Simulation summary

| crystal | space group | system | experiment | functional | remark | result |
|---|---|---|---|---|---|---|
| RbPaS3 | Cmcm | - | - | HSE06 | - | calculated E_g (direct) 2.56 eV |
| SrCaNi2O6 | P3m1, no. 156 | - | - | r2SCAN | - | calculated E_g (direct) 1.89 eV |
| Sc2O3 | P-3m1 | - | Sc2O3 (Ia-3): optical gap 5.65 eV (polycrystal, Tauc analysis of the UV absorption edge) | GW (G0W0 from PBEsol) | - | calculated minimum direct band gap 5.794 eV |
| B3 aluminum phosphide | - | (110)-plane biaxial strain: +1.6%, cell clamped out of plane | - | GFN1-xTB (tight binding) | - | energy relative to the unstrained structure 5.319 meV atom⁻¹; ⟨σ_∥⟩ (tension positive) 2.412 GPa |
| mercury in a 600 nm film of Ga19In17N36 with a doping density of 1×10^17 cm^-3 | - | - | - | VASP (PBE+U) | - | energy level above the valence-band maximum (VBM) 0.7167 eV |
| KAg3Se2 | C2/m | - | volume 23.98 Å³/atom (diffraction) | r2SCAN+rVV10 | - | volume 23.4 Å3/atom |
| Yb5Ge3 | P6_3/mcm, no. 193 | - | - | r2SCAN | - | crystal density 8.71 g cm⁻³; formation energy ΔE_cp relative to the most competing phases 17 meV atom⁻¹; cohesive energy 3.49 eV per atom; DOS at the Fermi level 2.66 per eV per atom |
| hcp La | P63/mmc | -1.5% biaxial strain in the (10-10) plane | - | PET-MAD-S 1.6 (machine-learned potential) | - | energy relative to the unstrained structure 2.867 meV atom⁻¹; ⟨σ_∥⟩ (tension positive) -0.756 GPa |
| otavite (cadmium carbonate) | - | - | highest zone-centre phonon 1393 cm⁻¹ (powder, Raman at ambient conditions) | PBEsol | without LO-TO splitting | highest optical phonon frequency at Γ 1389 cm^-1 |
| K2Mo3As3 | P-6m2, no. 187 | - | - | PBEsol, quasi-harmonic to first order | - | PBEsol coefficient of linear thermal expansion (CLTE) at room temperature, averaged over the three axes 19.5 ppm/K; mode-averaged Grüneisen parameter at room temperature calculated with the PBEsol functional 1.15; PBEsol thermal pressure coefficient at room temperature 1.89 MPa/K |
| SrBi2O6 | P-31m | - | band gap 1.93 eV (PbSb2O6 type) | PBE0@PBE | - | calculated E_gap 3.46 eV |
| Heusler TiCu2In | Fm-3m | - | - | LDA | - | bulk modulus B 150 GPa |
| K2BaCrAs2 | C2/m, no. 12 | - | - | r2SCAN | - | volume 32.4 Å3/atom |
| yttrium orthoaluminate (YAlO3) | I4/mcm, no. 140 | - | YAlO3 (orthorhombic perovskite, Pnma): density 5.35 g/cm³ | r2SCAN | - | crystal density 5.42 g cm⁻³; formation energy ΔE_cp relative to the most competing phases 45 meV atom⁻¹; cohesive energy 6.84 eV per atom |
| LiBC2 | Cmcm, no. 63 | - | - | r2SCAN | - | crystal density 2.12 g cm⁻³; formation energy ΔE_cp relative to the most competing phases 31 meV atom⁻¹; cohesive energy 6.05 eV per atom |
| Ba3PI3 | Pm-3m, no. 221 | - | - | r2SCAN | - | r2SCAN electronic dielectric constant 5.10 |